DFT results

compound	space group	system	experiment	method	remark	result
La₂OSeF₂	P6₃/m, #176	at 600 K	-	r2SCAN meta-GGA	-	v_median of heat carriers along the axis of largest κ 1.7 km s⁻¹; median relaxation time τ of the heat carriers in the direction of maximum thermal conductivity 4.1 ps
GaSbSeS₂	Cmc2₁, #36	-	-	r2SCAN, static, by perturbation theory	-	static Kurtz–Perry effective NLO coefficient dKP 36.78 pm/V; largest static nonlinear optical coefficient d for parallel polarisations 53.10 pm/V
Ca₂Cu₂ZrS₅	C2/m, #12	at 300 K	-	r2SCAN meta-GGA	-	frequency at 50% cumulative lattice thermal conductivity 49 cm-1; frequency at 90% cumulative lattice thermal conductivity 161 cm-1
Fm-3m NbN(100) on Aea2 Si2CN4(100)	-	-	-	r2SCAN+rVV10	this method failed a lab check: work of separation	ideal work of separation (W_sep) 1.64 J/m2
NaBiMnF6	P-31c	-	-	HSE06 hybrid DFT	-	max. abs. magnetic moment per Mn atom (within atomic spheres) 4.27 μ_B
Li₄CoRuO₆	C2, #5	-	-	HSE06 hybrid DFT	-	max. abs. magnetic moment per Ru atom (within atomic spheres) 1.66 μ_B; max. abs. magnetic moment per O atom (within atomic spheres) 0.12 μ_B
CsGaSe₂	C2/c, #15	-	a = 7.646, b = 12.534, c = 6.163 Å (single crystal, 123 K, single-crystal X-ray diffraction, on the paper's own axes)	HSE06 hybrid DFT	-	lattice parameter a 7.934 Å; b 12.72 Å; unit cell dimension c 6.213 Å
YAgO	P4/nmm	-	-	r2SCAN meta-GGA	-	average Bader volume per Ag atom 27.2 Å3; average Bader volume per Y atom 14.2 Å3; average Bader volume per O atom 13.7 Å3